Calculated properties

Q: What does hybrid DFT (HSE06) give for InGaAl2Sb4 [R3m]?
A: The calculated smallest valence-to-conduction band separation at the same k-point is 0.77 eV.

Q: What does DFT (r2SCAN) give for Pd$_4$Al$_3$Si [R3]?
A: The net magnetization is 0.00 μB per atom.

Task: estimate the r²SCAN+D3(BJ)-ATM result for HfMoCN [P3m1].
Answer: electronic DOS in a window of about ±0.2 eV centered on the Fermi energy 0.357 states/eV per atom and Fermi velocity averaged over the Fermi surface 3.594 10⁵ m/s

Q: What does our DFT code (r²SCAN) give for Al on P-terminated 2-atomic-layer ZnS on Si(110)?
A: The electron SBH is 0.789 eV.

Q: What does G0W0@r²SCAN (with r²SCAN's spin-orbit coupling added) give for Cs$_2$Ca$_2$BrCl$_5$ [I422]?
A: The calculated minimum direct band gap (G0W0+SOC) is 8.00 eV and the calculated G0W0+SOC direct–fundamental gap difference is 0.00 eV.

Task: estimate the r²SCAN+rVV10 result for As$_2$S$_3$ [C2].
Answer: ΔE$_f$ -0.16 eV/atom
Experimentally, As2S3 (α, orpiment, P21/c) has a formation enthalpy of -85.8 kJ/mol, or -0.178 eV/atom (298.15 K).

Q: What does VASP (PBEsol with hybrid band edges) give for Ga-doped Si with a doping level of 10^19.4 cm⁻³ and a growth temperature of 1200 °C (remark: in holes, at the solubility limit)?
A: The log10 doping limit (cm⁻³) is 20.04.

Q: What does DFT (r2SCAN) give for Ca$_3$Cu$_4$Ge [I4/mcm]?
A: The net magnetization is 0.00 μB per atom.

Q: What does DFT (r2SCAN) give for SrBe$_2$(PO$_4$)$_2$ [P321]?
A: The ΔE$_f$ is -2.92 eV/atom.

Q: What does DFT (PBE) give for an ilmenite NaNbO$_3$(10-11) slab (t$_{film}$ = 4.4 Å)?
A: The surface electron affinity is 2.32 eV.

Q: What does DFT (PBEsol) give for a substitutional arsenic impurity at the silicon site in Sn$_3$Ge$_2$Si [P3m1] (on 1 of 4 sublattice sites) (remark: doubtful: it includes the strain energy of another functional's geometry)?
A: The energy of substitution is -0.01 eV.

Q: What does GW (G0W0@PBEsol) give for BN [P-6m2] (started as P-6m2)?
A: The calculated band-gap energy is 5.95 eV.
Experiment gives it an optical gap of 6.04 eV (deep-UV cryogenic micro-photoluminescence of the exciton).

Q: What does r²SCAN+rVV10 give for Na$_5$TeCl$_3$ [Cm]?
A: The density is 2.38 g/cm3 and the cohesive energy per atom is 3.01 eV/atom.

Task: estimate the r²SCAN+rVV10 result for KBe$_2$F$_5$ [P31m].
Answer: density 2.66 g/cm3, decomposition energy ΔE$_d$ (compound minus competing phases) 17 meV/atom and cohesive energy per atom 5.08 eV/atom

Q: What does a fit to the RPA's screening (on r²SCAN's bands) give for BaNH [Pnma]?
A: The screening parameter is 1.27 Å⁻¹.

Q: What does PBEsol with the coupling to phonons give for NiGa [P6/mmm]?
A: The Sommerfeld constant γ is 2.13 mJ/(mol K²).

Q: What does DFT (r2SCAN) give for K$_2$TlInS$_4$ [I-42m]?
A: The calculated smallest valence-to-conduction band separation at the same k-point is 2.09 eV.

Task: estimate the PET-OMat-S (machine-learned potential) result for Li$_2$PdIn [F-43m] (+2% [111] uniaxial strain).
Answer: strain energy per atom 1.692 meV/atom and tension-positive uniaxial stress 1.589 GPa

Q: What does r²SCAN+rVV10 give for KMnF$_4$ [P-1]?
A: The density is 3.52 g/cm3, the decomposition energy ΔE$_d$ (compound minus competing phases) is 49 meV/atom and the cohesive energy per atom is 4.30 eV/atom.

Task: estimate the r²SCAN+rVV10 result for NbS2Cl2 [Cm].
Answer: ΔE$_f$ -1.18 eV/atom

Task: estimate the rev-vdW-DF2 result for MgZn3Si4N8 [R-3m] (remark: doubtful: it includes the strain energy of another functional's geometry).
Answer: mixing energy relative to ZnSiN$_2$ and MgSiN$_2$ in the R-3m structure -4.640 meV/atom

Q: What does DFT (PBE) give for wurtzite AlN [P63mc] (at 1.5 GPa)?
A: The direction-averaged hole mass m$_h$ (harmonic mean) is 0.656 m_e.

Task: estimate the DFT (PBEsol) result for Ga$_4$Al$_3$As$_7$ [R3m].
Answer: mean atomic volume 22.8 Å^3/atom

Task: estimate the r²SCAN+U result for CoFe$_2$O$_2$F$_4$ [P4$_2$/mnm].
Answer: maximum altermagnetic splitting ΔE$_{max}$ 0.38 eV and average AM spin splitting 0.102 eV